Calculated properties

We ran PET-OMAD-S (machine-learned potential) on cooperite (platinous sulfide) (PtS) (pressure: 2.5 GPa) and found that its lowest optical phonon at the zone centre (negative if imaginary) is 105.9 cm⁻¹, its mean linear thermal expansion coefficient at 300 K is 2.029 10⁻⁶/K, its thermal expansion coefficient across the c axis at 300 K is -5.622 10⁻⁶/K, its thermal expansion coefficient along the c axis at 300 K is 17.33 10⁻⁶/K, its mean Grüneisen parameter at 300 K is 0.398 and its heat capacity at constant pressure at 300 K is 43.36 J/(mol K). When PtS (P42/mmc) at ambient pressure is measured, the heat capacity is 43.4 J/(mol K) (298.15 K, evaluated table of thermochemical data).
When Li4Ni4FeO9 (space group C2/m) is calculated with r2SCAN+U, harmonic, the ratio of the lowest phonon gap's upper edge to its lower (1 if there is no gap) by r2SCAN+U is 1, the zero-point energy by r2SCAN+U is 66.5 meV per atom and the vibrational entropy at 298 K by r2SCAN+U is 297 J/(mol K).
When NaAcTe2 (space group R-3m) (element: Na) is calculated with r2SCAN, harmonic, the ratio of the lowest phonon gap's upper edge to its lower (1 if there is no gap) by r2SCAN is 1, the zero-point energy by r2SCAN is 16.6 meV per atom, the vibrational entropy at 298 K by r2SCAN is 192.4 J/(mol K), the mean frequency of Na's vibrations by r2SCAN is 109 cm⁻¹, the mean force constant of Na by r2SCAN is 17 N/m and the root-mean-square displacement of Na along one axis at 0 K by r2SCAN is 0.0841 Å.
When rock-salt sodium hydride (NaH) is calculated with DFT (PBEsol) (remark: doubtful), the mean linear thermal expansion coefficient at 300 K is 34.91 10⁻⁶/K, the mean Grüneisen parameter at 300 K is 1.222, the heat capacity at constant pressure at 300 K is 35.60 J/(mol K) and the entropy at 298.15 K is 38.08 J/(mol K). In the lab, it shows a linear thermal expansion coefficient of 64 10⁻⁶/K (295 K, quoted from Handbook of Physical Quantities), a heat capacity of 36.39 J/(mol K) (298 K) and a standard entropy of 40 J/(mol K) (298.15 K, evaluated compilation).